## K2Na2Eu4Ta2O13 (C2/c, no. 15)
DFT-HSE06 results
theoretical smallest direct band-gap energy Eg,dir: 3.24 eV

## NaNdO2 (I41/amd), (101) surface, ending in Na over O, from the bulk band edges
DFT-HSE06 results
remark: 4f levels left out
surface ionization energy: 5.45 eV

## Ba4Si3Br2 (P2_1/c, no. 14)
r2SCAN+rVV10 results
hull distance: 0.0 meV atom⁻¹
cohesive energy per atom: 4.17 eV atom⁻¹
density ρ: 4.60 g cm⁻³

## WMoS4 (Cmm2, no. 35), Mo self-interstitial, growth conditions most conducive to defect formation
r2SCAN+rVV10 with HSE06 band edges results
formation energy for EF in the middle of the band gap: 3.73 eV

## CaC2 (I4/mmm, no. 139)
r2SCAN+rVV10 results
interfacial adhesion work W_adh with Ag(111) at the r²SCAN+rVV10 level: 0.72 J/m2
γ_int with Ag(111) (r²SCAN+rVV10): 1.03 J/m2
wetting ratio Wad/2γ with Ag(111) (r²SCAN+rVV10): 0.31

## AgZrCl6 (C2/m)
r2SCAN+rVV10 results
mh* (∥ b): 2.5 m_e
mh* along [101]: 3.2 m_e
mh* along [10−1]: 30 m_e

## SrGd2NiO5 (Immm, no. 71)
rigid-ion Morse (force field) results
remark: without LO-TO splitting
highest phonon wavenumber at q = 0 (without LO–TO splitting): 814 cm-1

## Pt3ZnSb2 (Cmcm, no. 63)
DFT-r2SCAN results
Debye temperature from elastic wave velocities: 229.6 K

## Cu2Au8Al (C2/m, no. 12)
DFT-r2SCAN results
theoretical band gap including spin-orbit coupling: 0.00 eV

## LiBeSnPN4 (I-4, no. 82)
DFT-r2SCAN results
enthalpy of formation: -0.71 eV atom⁻¹

## LaMgAuAg (R3m, no. 160)
DFT-r2SCAN results
enthalpy of formation: -0.54 eV atom⁻¹

## Cd2ZnTe3 (Cc)
DFT-r2SCAN results
theoretical electronic band gap: 1.31 eV

## Zr2GeN (P63/mmc), pH: 7
a Pourbaix diagram (r2SCAN, with tabulated energies of ions and oxides) results
energy above the Pourbaix hull at pH = 7 and E = 1.23 V: 5.82 eV atom⁻¹
atomic fraction lost to dissolution or gas evolution at pH 7 and 1.23 V (excluding O and H): 25 %
volume ratio of oxygen-containing solid products to the parent phase at pH 7 and 1.23 V: 1.6

## La2GaN3 (Cmc2_1, no. 36)
DFT-r2SCAN results
V/N: 16.6 Å3/atom

## ZrV6Ge6 (P6/mmm, no. 191)
DFT-r2SCAN results
shear elastic modulus: 116 GPa
Young's modulus (Y): 280 GPa
Poisson ratio (ν): 0.21
density ρ: 7.13 g cm⁻³
K: 162 GPa
elastic anisotropy (universal index): 0.00

## TaNiCuSi2 (I-4m2)
DFT-HSE06 results
wavenumber of the lowest-lying optical phonon at the Brillouin zone centre (negative if imaginary): 142.9 cm-1